## ottemannite Sn2S3 [Pnma]
r2SCAN+rVV10 results
formation energy: -0.52 eV/atom
expt.: formation enthalpy = -263.59 kJ/mol (298 K)

## LiNi2TeO6 [R3]
DFT (r2SCAN) results
calculated band gap: 0.67 eV

## LiScS2 [#164]
DFT (r2SCAN) results
shear modulus: 37 GPa
Young's modulus: 92 GPa

## TaBO4 [#88]
r2SCAN+rVV10 results
volume: 8.1 Å³/atom
expt.: TaBO4 (I41/amd): volume = 8.82 Å³/atom (diffraction)

## LaCuSb2 [#129]
DFT (PBEsol) results
formation energy: -0.76 eV/atom

## Ti2MoAl [#225]
phonons alone in PBEsol, at 300 K results
mean free path of electrons at 300 K: 3.7 nm

## TiOSe [#59]
hybrid DFT (HSE06) results
calculated least direct gap: 1.82 eV

## RhAl [#156]
PET-OMAD-S (machine-learned potential) results
volume: 14.2 Å³/atom

## Li4MgWN4 [#59]
DFT (r2SCAN) results
density: 4.38 g/cm³
energy above competing phases: 22 meV/atom
cohesive energy: 4.45 eV/atom

## ZrSiSe [#129]
DFT-LDA results
density: 6.22 g/cm³
states at Fermi level: 0.12 per eV per atom
expt.: density = 5.98 g/cm³ (tetragonal, X-ray density)

## Lu4Nb3VO16 [#5]
an optimally tuned hybrid (PBE-based) results
tuned share of exact exchange at short range: 24.4 %
spread of the Wannier function that it's tuned on: 1.07 Å²

## BaSnS2 [P21/c]
DFT (PBEsol) results
mean linear thermal expansion at 300 K in the full quasi-harmonic approximation by PBEsol: 16.0 10⁻⁶/K
share of the positive part of the expansion at 300 K that modes with a negative Grüneisen parameter cancel, by PBEsol: 7 %

## LiGa [#227]
DFT (r2SCAN) results
shear modulus (Hill average): 38.88 GPa
Young's modulus (Hill average): 92.84 GPa
elastic constant C11: 80.62 GPa
elastic constant C12: 35.55 GPa
elastic constant C44: 56.01 GPa
resistivity times mean free path, ρλ (mean over directions): 79.17 10⁻¹⁶ Ω m²

## Cs2RbI3 [#164]
DFT-LDA results
volume: 42.0 Å³/atom

## BN [#187], two-dimensional structure, 2-layer-thick film
non-SCC DFTB+LJ (tight binding) results
remark: doubtful: it includes the strain energy of another functional's geometry
cleavage energy: 0.60 J/m2

## LaRh2P2 [#129]
DFT (r2SCAN) results
formation energy: -1.23 eV/atom

## Ba2SeO5 [#107]
DD-r2SCANH with spin-orbit coupling results
calculated band gap: 5.45 eV

## Tl2HgSnSe4 [#121]
r2SCAN+rVV10 results
density: 7.76 g/cm³
energy above competing phases: -14 meV/atom
cohesive energy: 2.90 eV/atom
expt.: density = 7.7871 g/cm³ (tetragonal, X-ray density)

## Cu2O(SeO3) [#12]
DFT (r2SCAN) results
formation energy: -0.76 eV/atom

## YCoGa2 [Cmcm]
DFT (r2SCAN) results
formation energy: -0.51 eV/atom

## Rh2Ge3Se3 [R-3]
r2SCAN+rVV10 results
density: 6.96 g/cm³
energy above competing phases: 71 meV/atom
cohesive energy: 4.48 eV/atom
states at Fermi level: 0.01 per eV per atom
expt.: RhGe1.5Se1.5 (alloy, skutterudite-type, ordered anions, R-3): density = 7.03 g/cm³ (298 K, X-ray density)

## CdMnSe2 [#156]
HSE03 results
remark: not the ground state
calculated band gap: 1.37 eV

## YBiTe3 [P21/m]
hybrid DFT (HSE06) results
calculated band gap: 0.44 eV

## Nb2AlC MAX phase [#194], keeping the Nb2GaC lattice
DFT (PBEsol) results
density of states within about 0.2 eV of the Fermi level: 0.398 states/eV per atom

## K3Au3Sb2 [#166]
hybrid DFT (HSE06) results
volume: 31.4 Å³/atom
expt.: volume = 29.83 Å³/atom (diffraction)

## MnTaF6 [#2]
r2SCAN+U results
largest atomic moment: 4.27 μB
magnetisation: 0.39 T

## delta′-NbN [P63/mmc], +1% biaxial strain in the (0001) plane
DFT (PBE) results
density of states within about 0.2 eV of the Fermi level: 0.218 states/eV per atom
mean Fermi velocity: 4.572 10⁵ m/s
energy relative to the unstrained cell: 4.394 meV/atom
mean in-plane stress, positive in tension: 6.810 GPa

## NiCu2Al [#216]
DFT (PBEsol) results
elastic constant C44: 125.2 GPa
Drude plasma energy (mean over directions): 7.873 eV
resistivity times mean free path, ρλ (mean over directions): 6.660 10⁻¹⁶ Ω m²
Poisson's ratio (Hill average): 0.388

## RbCuS [#194]
DFT (r2SCAN) results
volume: 23.3 Å³/atom

## defect chalcopyrite CdAl2Te4 [I-4]
hybrid DFT (HSE06) results
calculated least direct gap: 2.53 eV
density: 4.86 g/cm³
energy above competing phases: -24 meV/atom
expt.: density = 5.1 g/cm³ (defect chalcopyrite, structure uncertain)

## Li2CaGa2 [#139]
DFT (PBE) results
magnetic moment: 0.00 μB/atom

## HgCdGeSe4 [I-4]
r2SCAN+rVV10 results
density-of-states mass of the electrons: 0.12 mₑ
electron mass in the lightest direction: 0.12 mₑ
electron mass in the heaviest direction: 0.15 mₑ
electrons' distance to the next band at their edge: 2.00 eV
density-of-states mass of the holes: 1.72 mₑ
hole mass in the lightest direction: 0.68 mₑ